When TiMn2 (#166) is calculated with PBEsol+DMFT at 600 K with a fixed double counting, paramagnetic, the paramagnetic DMFT band gap is 0.0 eV, the m*/m_DFT from DMFT is 1.93, the DMFT-calculated electronic heat capacity coefficient per f.u. is 27.8 mJ/(mol K²), the largest DMFT instantaneous local moment m_inst along the spin quantisation axis is 2.29 μB and the largest PM-state long-lived site magnetic moment along one axis calculated with DMFT is 1.00 μB. We ran r2SCAN+DMFT at 600 K with a fixed double counting, paramagnetic on Fe5SiB2 (#140) (double counting: fixed, bands: r2scan, kelvin: 600) and found that its paramagnetic DMFT band gap is 0.0 eV, its largest PM-state long-lived site magnetic moment along one axis calculated with DMFT is 0.57 μB and its largest DMFT instantaneous local moment m_inst along the spin quantisation axis is 1.79 μB. In the lab, Fe5SiB2 (I4/mcm) shows a band gap of 0 eV (metallic, no gap). We ran r2SCAN+DMFT at 600 K with a fixed double counting, paramagnetic on LiWRu2 (Fm-3m) and found that its paramagnetic DMFT band gap is 0.0 eV, its m*/m_DFT from DMFT is 1.06 and its long-time μ_loc (DMFT) is 0.00 μB. We ran PBEsol+DMFT at 600 K with a fixed double counting, paramagnetic on Ni4Zn (#87) and found that its paramagnetic DMFT band gap is 0.0 eV, its m*/m_DFT from DMFT is 1.87, its DMFT-calculated electronic heat capacity coefficient per f.u. is 52.5 mJ/(mol K²), its largest DMFT instantaneous local moment m_inst along the spin quantisation axis is 1.00 μB and its largest PM-state long-lived site magnetic moment along one axis calculated with DMFT is 0.21 μB. When V2Cr4Ga3N3 (#63) (double counting: following, bands: r2scan, kelvin: 600) is calculated with r2SCAN+DMFT at 600 K, paramagnetic, the paramagnetic DMFT band gap is 0.0 eV and the largest DMFT instantaneous local moment m_inst along the spin quantisation axis is 2.53 μB. We ran r2SCAN+DMFT at 600 K with a fixed double counting, paramagnetic on Sr5Ti5O13 (#83) (double counting: fixed, bands: r2scan, kelvin: 600) and found that its paramagnetic DMFT band gap is 0.0 eV, its m*/m_DFT from DMFT is 1.39, its DMFT-calculated electronic heat capacity coefficient per f.u. is 45.2 mJ/(mol K²), its largest PM-state long-lived site magnetic moment along one axis calculated with DMFT is 0.25 μB and its largest DMFT instantaneous local moment m_inst along the spin quantisation axis is 1.309 μB. We ran r2SCAN+DMFT at 600 K with a fixed double counting, paramagnetic on Ti4Cr2Ge5 (Ibam) (double counting: fixed, bands: r2scan, kelvin: 600) and found that its paramagnetic DMFT band gap is 0.0 eV, its m*/m_DFT from DMFT is 1.27, its DMFT-calculated electronic heat capacity coefficient per f.u. is 22.2 mJ/(mol K²), its largest PM-state long-lived site magnetic moment along one axis calculated with DMFT is 0.36 μB and its largest DMFT instantaneous local moment m_inst along the spin quantisation axis is 1.96 μB. We ran r2SCAN+DMFT at 600 K with a fixed double counting, paramagnetic on CoRh2 (#62) (double counting: fixed, bands: r2scan, kelvin: 600) and found that its paramagnetic DMFT band gap is 0.0 eV, its largest PM-state long-lived site magnetic moment along one axis calculated with DMFT is 0.80 μB and its largest DMFT instantaneous local moment m_inst along the spin quantisation axis is 1.67 μB.